| Compound | Symmetry | Functional | Result | lab value |
|---|---|---|---|---|
| BaLaCuTe2Se | Cmcm | r2SCAN+rVV10 | shear modulus 25.4 GPa; Young's modulus 64.0 GPa; Poisson ratio 0.26; density 6.08 g/cm³; hydrostatic bulk modulus 44.1 GPa; universal anisotropy index 0.33 | - |
| rhombohedral Zr₆AlN | R3̄, No. 148 | r²SCAN | shear modulus 44 GPa; Young's modulus 118 GPa | - |
| NdZnSn | P63/mmc | r²SCAN | shear modulus 47.7 GPa; Young's modulus 116 GPa; Poisson ratio 0.21; density 7.33 g/cm³; hydrostatic bulk modulus 65.4 GPa; universal anisotropy index 0.50 | - |
| Hf3Ti3CoTe2 | P-62m | r²SCAN | shear modulus 66.1 GPa; Young's modulus 169 GPa; Poisson ratio 0.28; density 9.65 g/cm³; hydrostatic bulk modulus 127 GPa; universal anisotropy index 0.07 | - |
| L12 TbTl₃ | - | r²SCAN | shear modulus 18.6 GPa; Young's modulus 50.1 GPa; Poisson ratio 0.35; density 12.1 g/cm³; hydrostatic bulk modulus 55.6 GPa; universal anisotropy index 0.26 | - |
| Ba2AuGa7 | P4mm | r²SCAN | shear modulus 31.4 GPa; Young's modulus 79.7 GPa; Poisson ratio 0.27; density 7.09 g/cm³; hydrostatic bulk modulus 57.6 GPa; universal anisotropy index 0.14 | - |
| orthorhombic Y₂GaSnGe | Pmmn, No. 59 | r²SCAN | shear modulus 37.3 GPa; Young's modulus 95.7 GPa; Poisson ratio 0.28; density 6.27 g/cm³; hydrostatic bulk modulus 72.5 GPa; universal anisotropy index 1.1 | - |
| tetragonal Hf₂Pd₃Cu | P4mm, No. 99 | r²SCAN | shear modulus 65 GPa; Young's modulus 173 GPa | - |
| orthorhombic Ho₂Ni₂In | Cmmm, No. 65 | r²SCAN | shear modulus 40.5 GPa; Young's modulus 105 GPa; Poisson ratio 0.30; density 9.43 g/cm³; hydrostatic bulk modulus 87.1 GPa; universal anisotropy index 0.85 | - |
| braggite PdPt₃S₄ | - | r²SCAN | shear modulus 50.2 GPa; Young's modulus 136 GPa; Poisson ratio 0.35; density 9.92 g/cm³; hydrostatic bulk modulus 155 GPa; universal anisotropy index 0.47 | - |
| cubic Ca₂AuAs | Fm3̄m, No. 225 | r²SCAN | shear modulus 33.2 GPa; Young's modulus 83.2 GPa; Poisson ratio 0.25; density 6.20 g/cm³; hydrostatic bulk modulus 56.1 GPa; universal anisotropy index 0.86 | - |
| orthorhombic Ag₄AuF₅ | Immm, No. 71 | r²SCAN | shear modulus 11.5 GPa; Young's modulus 32.7 GPa; Poisson ratio 0.42; density 7.69 g/cm³; hydrostatic bulk modulus 53.6 GPa; universal anisotropy index 8.1 | - |
| triclinic CoSc₆Br₁₀ | P1̄, No. 2 | r2SCAN+rVV10 | shear modulus 20.3 GPa; Young's modulus 49.4 GPa; Poisson ratio 0.22; density 4.24 g/cm³; hydrostatic bulk modulus 28.4 GPa; universal anisotropy index 0.33 | - |
| Ir2GaAs | Pmn21 | r2SCAN+rVV10 | shear modulus 53 GPa; Young's modulus 146 GPa | - |
| trigonal LiSc₇B₈O₄ | P3̄m1, No. 164 | r²SCAN | shear modulus 137 GPa; Young's modulus 324 GPa | - |
| monoclinic Sr₁₁Mg₂Si₁₀ | C2/m, No. 12 | r²SCAN | shear modulus 33.8 GPa; Young's modulus 80.7 GPa; Poisson ratio 0.19; density 3.33 g/cm³; hydrostatic bulk modulus 43.6 GPa; universal anisotropy index 0.11 | - |
| monoclinic Ac(CN₂)Cl | P2₁/m, No. 11 | r2SCAN+rVV10 | shear modulus 37 GPa; Young's modulus 97 GPa | - |
| HfTe2 | P63mc | r2SCAN+rVV10 | shear modulus 17 GPa; Young's modulus 42 GPa | - |
| orthorhombic RbTaMoO₆ | Imma, No. 74 | r²SCAN | shear modulus 89.9 GPa; Young's modulus 216 GPa; Poisson ratio 0.20; density 5.49 g/cm³; hydrostatic bulk modulus 122 GPa; universal anisotropy index 0.12 | - |
| BaSrMo2O6 | P4/mmm | r²SCAN | shear modulus 91 GPa; Young's modulus 235 GPa | - |
| tetragonal Tb₂Au₂Sn | P4/mbm, No. 127 | r²SCAN | shear modulus 37.6 GPa; Young's modulus 99.2 GPa; Poisson ratio 0.32; density 11.8 g/cm³; hydrostatic bulk modulus 91.8 GPa; universal anisotropy index 0.24 | - |
| δ′-SrSiO₃ | - | r²SCAN | shear modulus 45.1 GPa; Young's modulus 115 GPa; Poisson ratio 0.28; density 3.98 g/cm³; hydrostatic bulk modulus 85.4 GPa; universal anisotropy index 0.25 | SrSiO3 (Pm-3m): bulk modulus = 211 GPa (diamond-anvil cell P-V data); SrSiO3 (monoclinic, C2/c): density = 3.65 g/cm³ |
| monoclinic Ba₂SrSb₂ | P2₁/c, No. 14 | r2SCAN+rVV10 | shear modulus 8.3 GPa; Young's modulus 22.4 GPa; Poisson ratio 0.36; density 4.61 g/cm³; hydrostatic bulk modulus 26.0 GPa; universal anisotropy index 1.7 | - |
| hexagonal YCu₂In | P6₃/mmc, No. 194 | r²SCAN | shear modulus 41.9 GPa; Young's modulus 109 GPa; Poisson ratio 0.30; density 7.40 g/cm³; hydrostatic bulk modulus 91.4 GPa; universal anisotropy index 0.09 | - |